1. linnaeite (cobalt(II,III) sulfide): r2SCAN+rVV10 volume 14.9 Å³ per atom [lab value: volume 14.91 Å³/atom (diffraction)]
2. Hf2CrZn (P4/mmm, no. 123): SCAN volume 16.8 Å³ per atom
3. Ba2AcNpO6 (P2_1/c, no. 14): r2SCAN meta-GGA volume 18.1 Å³ per atom
4. FeGeSe (P2_1/c, no. 14): r2SCAN meta-GGA volume 15.4 Å³ per atom
5. cubic Laves phase HfCo2: optB86b-vdW volume 13.2 Å³ per atom [lab value: volume 13.68 Å³/atom (diffraction)]
6. Cs4Al2O5 (Pnma): r2SCAN meta-GGA volume 21.1 Å³ per atom
7. InGaP2 (P3m1, no. 156), -0.75% biaxial strain in the (0001) plane: PET-OMat-S (machine-learned potential) volume 23.4 Å³ per atom
8. LuBrI2 (P2_1/m, no. 11): r2SCAN+D3(BJ) volume 36.8 Å³ per atom